DFT results

Zr2Si in I4/mcm by CHGNet 0.3.0 (machine-learned potential) → cell volume per atom 19.6 Å³/atom [observed: volume = 19.29 Å³/atom (diffraction)]
Tl2Sn2S3 (thallium tin sulfide) in C2/c by r2SCAN+rVV10 shifted to the HSE06 gap → RI at 589 nm (45° from the c axis) 3.80, RI at 589 nm (along b) 4.12, refractive index at 589 nm for light polarized at 29° to a 4.40
C12H12F12 in P-1 by r2SCAN+rVV10 → first-order pressure coefficient of the electronic gap -35.1 meV/GPa, calculated dE_g/d ln V 0.45 eV, calculated hydrostatic deformation potential of the lowest direct gap (dE/d ln V) 0.06 eV, bulk modulus 12.7 GPa
rock-salt HgTe, (211) surface by r2SCAN+rVV10 (remark: perhaps lowered by a distortion) → surface energy 0.39 J/m²
Hf-Zr-Ir compound HfZrIr in Fmmm, (011) surface by r²SCAN → work function 3.89 eV
CrSnVO6 (chromium tin vanadium oxide) in P4_2nm by r2SCAN+U and HSE06 → elastic modulus c11 272 GPa, elastic modulus c12 196 GPa, elastic modulus c13 154 GPa, elastic modulus c33 462 GPa, elastic modulus c44 110 GPa, elastic modulus c66 220 GPa
double perovskite Ba2ScNbO6 in Fm-3m by DD-r2SCANH → calculated Eg 4.87 eV
Pd-Au-Sn compound Pd3AuSn in C2/c, (001) surface, thickness t = 9.2 Å by vdW-DF-cx (remark: doubtful: it includes the strain energy of another functional's geometry) → surface energy 1.46 J/m²
Zn(H2PO2)2 in Pmma, P 2p3/2 core level by HSE → binding energy EB (E_VBM = 0) 129.79 eV
Sr-Mg-Zn compound SrMgZn3 in P4_2/mmc by r²SCAN → Mg quadrupolar coupling constant CQ (absolute value) 7.16 MHz, highest NQR transition frequency for Mg 2.15 MHz
beta-Li3PO4, Ca dopant on a Li site (Ca_Li), 2a site at (0, 0.16, 0) by HSE → (+/−) transition level above the valence band 6.64 eV, (+/−) transition level below the conduction band 1.37 eV
corundum-type In2O3 by BLYP → effective mass of electrons 0.16 m₀ [observed: In2O3 (Ia-3): electron mass = 0.3 m_e (crystalline)]
Sc-Ti-Cu-Al compound ScTiCu4Al2 in P4/mmm by r²SCAN → absorptive part of the interband relative permittivity at 0.5 eV 35, absorptive part of the interband relative permittivity at 0.75 eV 22, absorptive part of the interband relative permittivity at 1 eV 22, absorptive part of the interband relative permittivity at 1.25 eV 26, absorptive part of the interband relative permittivity at 1.5 eV 21, absorptive part of the interband relative permittivity at 2 eV 12
Sc-Ni-In compound Sc5Ni2In4 in Pbam by r²SCAN → 5p orbital population per In atom (occupied states) 2.5, indium 5p band centre (filled states only, Fermi level at zero) -2.56 eV
MoSSe, sheet by optB88-vdW (remark: doubtful) → electron affinity χ 4.75 eV
La-Y-Rh-Ga compound LaYRh2Ga2 in P-3m1 by r²SCAN → real part of the dielectric function at 633 nm -1.9, imaginary relative permittivity (2nk) at 633 nm 17